{"compound": "BeBa₂Se₂F₂", "space_group": "Ibam", "method": "HSE06", "theoretical least direct gap [eV]": 4.02}
{"compound": "2H-SnS2", "space_group": "P-3m1", "system": "sheet, 2 layers", "method": "r2SCAN+D3(BJ)", "mean electron effective mass [m_e]": 0.40}
{"compound": "LaZn2Sn2", "space_group": "I4/mmm", "method": "r2SCAN", "density [g/cm³]": 7.15, "states at Fermi level [per eV per atom]": 0.24}
{"compound": "OsRuLu₄", "space_group": "P4/mmm", "method": "PBEsol with the coupling to phonons", "Sommerfeld coefficient γ [mJ/(mol K²)]": 6.27}
{"compound": "tin monosulfide", "space_group": "P2₁/m", "method": "r2SCAN", "mean electron effective mass [m_e]": 0.19, "experiment": "SnS (Pnma): electron mass = 0.45 m_e (density-of-states, approximate)"}
{"compound": "12R-lead iodide", "space_group": "R3̄m", "method": "r2SCAN+rVV10", "binding energy of the lowest exciton with the ions' screening [eV]": 0.0586, "radius of the lowest exciton with the ions' screening [Å]": 12.1, "phonon energy under which nine tenths of the ions' screening lies [meV]": 15, "share by which the ions weaken the lowest exciton's binding [%]": 49, "ratio of the direct exciton's binding energy to the energy of the highest polar phonons": 3.85}
{"compound": "LiKSeO₃", "space_group": "Cc", "method": "LDA", "density [g/cm³]": 3.03}
{"compound": "MgTl₂F₄", "space_group": "I4/mmm", "method": "HSE06", "net magnetic moment [μB/atom]": 0.0}
{"compound": "CrBa₂F₆", "space_group": "P1̄", "method": "r2SCAN+U", "volume [Å³/atom]": 15}
{"compound": "cesium chloride", "space_group": "R3̄m", "method": "HSE06@PBE", "theoretical band gap [eV]": 6.6, "experiment": "CsCl (CsCl type, Pm-3m): band gap = 8.3 eV (mostly low-temperature values)"}
{"compound": "Bi₂Au₂Ba", "space_group": "P2₁/m", "method": "PBE", "spin polarisation of the current, negative for the minority spin [%]": 0.0, "ratio of the middle to the lowest plasma frequency": 2.5}
{"compound": "AlSc₄YN₆", "space_group": "P4mm", "method": "PET-OMat-S (machine-learned potential)", "lowest optical phonon at the zone centre (negative if imaginary) [cm⁻¹]": -206.3}
{"compound": "CrFeMgO₄", "space_group": "Imma", "method": "r2SCAN+U", "volume [Å³/atom]": 10}
{"compound": "Zn2STe", "space_group": "P-4m2", "system": "+1.2% biaxial strain in the (001) plane", "method": "PBEsol", "theoretical smallest direct gap [eV]": 0.900}
{"compound": "NbV₂HfN₄", "space_group": "P6̄m2", "method": "PET-OMAD-S (machine-learned potential)", "formation energy [eV/atom]": -1.4}
{"compound": "inverse Heusler NiFe₂Si", "system": "at 5 GPa", "method": "PBEsol", "lattice constant a [Å]": 5.524, "density [g/cm³]": 7.820, "mean distance to the nearest neighbour [Å]": 2.392, "shortest distance from Fe to its first shell of neighbours [Å]": 2.392, "longest distance from Fe to its first shell of neighbours [Å]": 2.392, "change in volume [%]": -2.171, "experiment": "NiFe2Si (inverse Heusler, Hg2CuTi type, F-43m) at ambient pressure: a = 5.671 Å (XRD refinement)"}
{"compound": "Rb2PtC2", "space_group": "P-3m1", "system": "+3% biaxial strain in the (0001) plane", "method": "GW (G0W0 from PBE)", "theoretical band gap [eV]": 1.3}
{"compound": "Sn₃Cd₃Lu₂", "space_group": "R3̄m", "method": "r2SCAN+rVV10", "volume [Å³/atom]": 23}
{"compound": "cesium triiodide(001) slab", "space_group": "Pnma", "system": "10.1 Å thick film", "method": "optB88-vdW", "surface ionization energy [eV]": 6.1}
{"compound": "wurtzite AlN", "space_group": "P63mc", "system": "-2% biaxial strain in the (0001) plane", "method": "HSE06", "theoretical band gap [eV]": 5.9, "experiment": "unstrained AlN (2H, P63mc): band gap = 6.2 eV (300 K)"}
{"compound": "CuMn₃Ti₄", "space_group": "Im3̄m", "system": "double counting: fixed, kelvin: 600", "method": "PBEsol+DMFT at 600 K with a fixed double counting, paramagnetic", "paramagnet's gap by DMFT [eV]": 0.0, "mass enhancement by DMFT": 1.4, "electronic heat capacity coefficient γ by DMFT, per formula unit [mJ/(mol K²)]": 37.3, "paramagnet's largest lasting local moment along one axis by DMFT [μB]": 0.5, "largest instantaneous local moment along one axis by DMFT [μB]": 1.98}
{"compound": "Ge₂As₂S", "space_group": "Cc", "method": "HSE06", "theoretical least direct gap [eV]": 1.55}
{"compound": "CdH2O2", "space_group": "P-3m1", "method": "PBEsol+D3(BJ)", "mean electron effective mass [m_e]": 0.32}
{"compound": "SnNaK", "space_group": "P6₃/mmc", "method": "PBEsol", "density [g/cm³]": 3.22, "states at Fermi level [per eV per atom]": 0.60}